Calculated properties

corundum-type indium oxide (space group R-3c), -0.8% (0001) biaxial strain | DFT (PBEsol) (remark: doubtful) | ε(0): 12
MgZn2O3 (magnesium zinc oxide) (space group I4/mmm), -2.25% axial strain along [001] at fixed cross-section | hybrid DFT (HSE06) | theoretical energy gap: 3.5 eV [expt.: MgZn2O3 (alloy, P63mc): band gap 3.99 eV (film, optical transmission)]
Cd2SSe (space group P3m1) | DFT (PBEsol) | lowest zone-center optical phonon frequency (negative if imaginary): 37.12 1/cm | κl,avg (300 K): 7.849 W m⁻¹ K⁻¹ | in-plane (⊥ c) lattice thermal conductivity at 300 K: 7.933 W m⁻¹ K⁻¹ | phonon thermal conductivity along the c-axis at 300 K: 7.682 W m⁻¹ K⁻¹ | Tr(κL)/3 at 300 K with zero isotopic mass variance: 8.079 W m⁻¹ K⁻¹
LiInGe2Se4 (space group C2/m) | r2SCAN+rVV10 | crystallographic density Dx: 5.47 g/cc | E_hull (compound itself excluded from the hull): 77 meV per atom | atomisation energy per atom: 3.46 eV per atom
rhombohedral KNbO3 (space group R3m), at 6 GPa | optB88-vdW | atomic volume: 13 A^3/atom [expt.: KNbO3 (P4mm) at ambient pressure: volume 12.98 Å³/atom (diffraction)]
Mg2AsI (space group R-3m) | hybrid DFT (HSE06) | theoretical energy gap: 1.2 eV
Th-Au compound ThAu2 (space group P6/mmm) | DFT (PBE) | atomic volume: 23 A^3/atom [expt.: volume 22.25 Å³/atom (diffraction)]
Sr4AuN2Cl (space group P2/m) | DFT (r2SCAN) | crystallographic density Dx: 5.34 g/cc | E_hull (compound itself excluded from the hull): 19 meV per atom | atomisation energy per atom: 3.88 eV per atom
CsCl-type ruthenium monosilicide, neutral hydrogen at an interstitial site, 32-atom cell, Si-rich growth conditions | DFT (PBE) | E_f: 1.8 eV
Rb2AgTaS4 (rubidium silver tantalum sulfide) (space group Fddd) | r2SCAN+rVV10 | crystallographic density Dx: 4.21 g/cc | E_hull (compound itself excluded from the hull): -10 meV per atom | atomisation energy per atom: 4.39 eV per atom
HgZnBe2Te4 (mercury zinc beryllium telluride) (space group I-4) | hybrid DFT (HSE06) | theoretical smallest direct band-gap energy Eg,dir: 2.23 eV | theoretical fundamental gap including spin–orbit effects: 1.83 eV
Ca2LaBr6 (calcium lanthanum bromide) (space group P21/m) | r2SCAN+rVV10 (remark: the magnetic order is undecided) | maximum magnetic moment on an individual atom: 0.38 Bohr magnetons | saturation magnetisation μ_0M_s: 0.00 T | ferromagnetic stabilization energy relative to the lowest competing magnetic order: -1 meV per magnetic atom
AlInN2 (aluminum indium nitride) (space group P-4m2) | HSEsol | theoretical energy gap: 2.3 eV [expt.: Al0.5In0.5N (alloy, wurtzite, P63mc): optical gap 2.56 eV (film, sputtered on sapphire, degenerate n-type 10^20-10^21 cm-3, Burstein-Moss shifted)]
γ-CuTi-type ZrAg | PET-OMAD-S (machine-learned potential) (remark: without LO-TO splitting) | highest Γ-point phonon frequency: 212 1/cm
NaRhS2 (space group R-3m) | PBEsol, at 300 K with vibrations | finite-temperature volume V at 300 K (DFT-PBEsol, vibrations included): 17.62 A^3/atom
AuInBi (space group P4/nmm) | SevenNet-0 (machine-learned potential) | lowest zone-center optical phonon frequency (negative if imaginary): 34.74 1/cm
UFeSi2 (space group P21/m), no spin | DFT (r2SCAN) | heat of formation: -0.3 eV per atom
GeSi2O6 (space group C222), -1.6% (010) biaxial strain | PBEsol+D3(BJ) (remark: doubtful) | hole effective mass (harmonic mean over directions): 2.931 mₑ
zinc-blende boron phosphide (space group F-43m), (110) biaxial strain, ε∥ = +1.5%, ε⊥ = 0 | DFT (PBEsol) | CBM effective mass: 0.31 mₑ [expt.: unstrained BP (zincblende, F-43m): electron mass 0.67 m_e (300 K)]
Zr3Nb2Si5 (zirconium niobium silicide) (space group Cmcm) | DFT (r2SCAN) | crystallographic density Dx: 5.98 g/cc | E_hull (compound itself excluded from the hull): 70 meV per atom | atomisation energy per atom: 6.15 eV per atom | DOS at EF: 0.47 per eV per atom
CaHgCl4 (calcium mercury chloride) (space group Pc) | G0W0 with spin-orbit coupling | theoretical energy gap: 4.2 eV
BiSeBr (space group P3m1) | r2SCAN+rVV10 | net magnetic moment μ: 0.0 μB/atom
LaYTi2Se6 (lanthanum yttrium titanium selenide) (space group Fm-3m) | DFT (PBEsol) | average DOS within approximately ±0.2 eV of the Fermi level: 0.502 states/eV per atom
RbBiS2 (space group R-3m) | GW (G0W0 from PBE) | theoretical direct gap Eg,dir: 2.489 eV